DFT results

Sn₂GaLa₃ [Pnma, no. 62] by DFT (r2SCAN) → orbital-resolved DOS at E_F for La 5d (eV⁻¹ per La atom) 0.69, orbital-resolved DOS at E_F for La 4f (eV⁻¹ per La atom) 0.049, orbital-resolved DOS at E_F for Ga 4s (eV⁻¹ per Ga atom) 0.054, orbital-resolved DOS at E_F for Ga 4p (eV⁻¹ per Ga atom) 0.17, orbital-resolved DOS at E_F for Sn 5s (eV⁻¹ per Sn atom) 0.011, orbital-resolved DOS at E_F for Sn 5p (eV⁻¹ per Sn atom) 0.16
C₁₆H₃₉NaO₆Si₃ [R3, no. 146] by r2SCAN+rVV10 → energy above the convex hull 253 meV/atom, atomization energy per atom 4.18 eV per atom, density 1.28 g/cm³
Tc₂CaBaO₈ [P3̄m1, no. 164] by DFT (r2SCAN) → barium 5p occupation number per atom 5.9, centroid of the occupied Ba 5p PDOS (E_VBM = 0) -13.22 eV, technetium 4d occupation number per atom 4.4, centroid of the occupied Tc 4d PDOS (E_VBM = 0) -6.65 eV, oxygen 2p occupation number per atom 4.8, centroid of the occupied O 2p PDOS (E_VBM = 0) -4.87 eV
SrSe₂ [I4/mcm, no. 140] by HSE06 with spin–orbit coupling → Seebeck coefficient S_a of the undoped material at 900 K -66 uV/K, Seebeck coefficient along c at zero doping and T = 900 K -78 uV/K
W9PoO30 [P1] by r2SCAN+U → theoretical band gap 1.12 eV
powellite (MoCaO₄) by LAK → atomic volume 13.1 Å³/atom; vs measured: volume = 12.99 Å³/atom (298 K, diffraction)
cubic diamond (C), Al substitutional (Al_C) by hybrid DFT (HSE06) (remark: shallow levels aren't counted) → highest thermodynamically stable charge state 1 e, lowest stable charge state -1 e
BePdLaN [P4/nmm, no. 129] by DFT (r2SCAN) → formation enthalpy -1.14 eV per atom
LaPd2GeSi [I4mm] by DFT (r2SCAN) → La-site V_zz -0.18 ×10²¹ V/m², EFG asymmetry parameter η at the La site 0.00, absolute value of eQV_zz/h at the lanthanum nucleus 0.882 MHz, highest-frequency La NQR line 0.189 MHz, Pd-site V_zz 2.06 ×10²¹ V/m², EFG asymmetry parameter η at the Pd site 0.10
InAuAg₂Ca₄ [R3̄m, no. 166] by DFT (r2SCAN) (remark: metallic, and in good metals electrons carry most of the heat) → B/G ratio 2.00, longitudinal speed of sound 3.62 km s⁻¹, transverse speed of sound 1.98 km s⁻¹, average sound speed v_avg 2.21 km s⁻¹, θ_D 224 K, theoretical minimum κ_L 0.49 W/m·K
YAu2 [Cmcm] by DFT (r2SCAN) → ⟨V_Bader⟩(Y) 14.8 Å^3, ⟨V_Bader⟩(Au) 24.5 Å^3
α-Ge₃N₄, antisite Ge on the N sublattice (Ge_N), site 6c at 0.0 0.68 0.04 by r2SCAN with HSE06 band edges (remark: further charges may be stable) → trap level E_t − E_v (+3/+1) 1.54 eV, trap depth E_c − E_t (+3/+1) 2.25 eV, trap level E_t − E_v (+1/−1) 2.11 eV, trap depth E_c − E_t (+1/−1) 1.68 eV
BeZn₃Se₄ [P4̄3m, no. 215], antisite Se on the Zn sublattice (Se_Zn) by r2SCAN with HSE06 band edges (remark: further charges may be stable) → full width at half maximum of the emission band at room temperature for hole capture at charge -2 0.44 eV
CdAg₂GeTe₄ [I4̄2m, no. 121] by PET-OMAD-S (machine-learned potential) → atomic volume 31.4 Å³/atom
Bi₄Se₃ (0001)/Sr₃GaN₃ (0001) junction by r2SCAN+rVV10 (remark: this method failed a lab check: work of separation) → work of separation per unit area 0.61 J m⁻²
YP5 [P21/m], holes by HSE06 with spin–orbit coupling → (S²σ/τ)_max at room temperature 4.7 ×10¹⁰ W/(m K² s), (S²σ/τ)_max at T = 600 K 14 ×10¹⁰ W/(m K² s)